r2SCAN+rVV10 run on CdAl₄As₂Se₄ in C222 finished: mean atomic volume = 24.5 Å3/atom
r2SCAN run on ErV₂Al₂₀ in Fd-3m finished: mean atomic volume = 16.1 Å3/atom; vs experimental value: volume 16.63 Å³/atom (diffraction)
r2SCAN run on Rb₃Y₂(BO₃)₃ in Pna2₁ finished: mean atomic volume = 15.0 Å3/atom; vs experimental value: volume 14.88 Å³/atom (113 K, diffraction)
r2SCAN run on BaPr₂In₂O₇ in P4₂/mnm finished: mean atomic volume = 15.1 Å3/atom
r2SCAN run on Zn₂CrN₃ in Cmc2₁ finished: mean atomic volume = 11.3 Å3/atom
r2SCAN run on IrPtAg2Al4 in P4mm, +3% uniaxial strain along [100] finished: mean atomic volume = 15.2 Å3/atom
r2SCAN run on FeB-type zirconium monogermanide finished: mean atomic volume = 18.8 Å3/atom
r2SCAN run on Sr₂₄CoIr₇O₄₈ in P-1 finished: mean atomic volume = 14.0 Å3/atom
r2SCAN+U run on Sr2CaMnO6 in Pm finished: mean atomic volume = 13.4 Å3/atom
r2SCAN run on Y₅Sn₁₃ in Immm finished: mean atomic volume = 26.4 Å3/atom
PBEsol run on VSn₂ in P6₄22 finished: mean atomic volume = 19.0 Å3/atom; vs experimental value: VSn2 (Fddd): volume 20.24 Å³/atom (diffraction)
LDA run on CuAl2 in I4/mmm finished: mean atomic volume = 13.8 Å3/atom; vs experimental value: CuAl2 (I4/mcm): volume 14.96 Å³/atom (diffraction)
PET-OMAD-S+D3(BJ) (machine-learned potential) run on CdI2-type SiS2 in P-3m1 finished: mean atomic volume = 16.8 Å3/atom; vs experimental value: SiS2 (I-42d): volume 21.34 Å³/atom (diffraction)
r2SCAN run on zinc monoarsenide in Imm2 finished: mean atomic volume = 20.4 Å3/atom; vs experimental value: ZnAs (Pbca): volume 19.49 Å³/atom (300 K, diffraction)
r2SCAN+U run on Li3CoO3 in P-1 finished: mean atomic volume = 9.7 Å3/atom
r2SCAN run on Sr₅Ga₂Ge in I4/mcm finished: mean atomic volume = 34.1 Å3/atom
r2SCAN run on Pt2Ag3 in R-3m finished: mean atomic volume = 16.2 Å3/atom
r2SCAN run on CuAgAl₂ in P4/mmm finished: mean atomic volume = 14.8 Å3/atom
GAM run on SrSbN in P2₁/m finished: mean atomic volume = 25.4 Å3/atom
PBEsol run on CsK₂RhO₂ in I4/mmm, under biaxial strain of +1% in the (001) plane finished: mean atomic volume = 23.3 Å3/atom
GFN1-xTB (tight binding) run on GeSi2 in Imma, +1% uniaxial strain along [010] finished: mean atomic volume = 22.8 Å3/atom
r2SCAN+rVV10 run on Ge₃S₂Te₄ in P3m1 finished: mean atomic volume = 25.4 Å3/atom
PBEsol run on Pb4CdS3Se2 in I4mm finished: mean atomic volume = 25.7 Å3/atom
r2SCAN+rVV10 run on Cu₃Ga₅As₂Te₆ in I-43m finished: mean atomic volume = 25.8 Å3/atom
r2SCAN run on BaPb₂AtF₅ in P4/nmm finished: mean atomic volume = 20.8 Å3/atom
r2SCAN run on Mg₅CuAu₆ in Immm finished: mean atomic volume = 16.9 Å3/atom
r2SCAN run on Fe2Co2NiIrGa2 in P-4m2 finished: mean atomic volume = 12.3 Å3/atom
r2SCAN+rVV10 run on C20H24Br2N8O6S2 in P-1 finished: mean atomic volume = 10.4 Å3/atom
PET-OMat-S (machine-learned potential) run on InBSb₂ in P-4m2, under uniaxial strain of -1% in the [100] direction finished: mean atomic volume = 26.3 Å3/atom
r2SCAN run on GeS2 in P21/c finished: mean atomic volume = 24.5 Å3/atom; vs experimental value: GeS2 (I-42d): volume 22.88 Å³/atom (diffraction)
MACE-MPA-0 (machine-learned potential) run on Ca₄Ir₂Pt₂AlGa in C2 finished: mean atomic volume = 21.2 Å3/atom
r2SCAN run on Tb₂Pd₂Sn in P4/mbm finished: mean atomic volume = 21.9 Å3/atom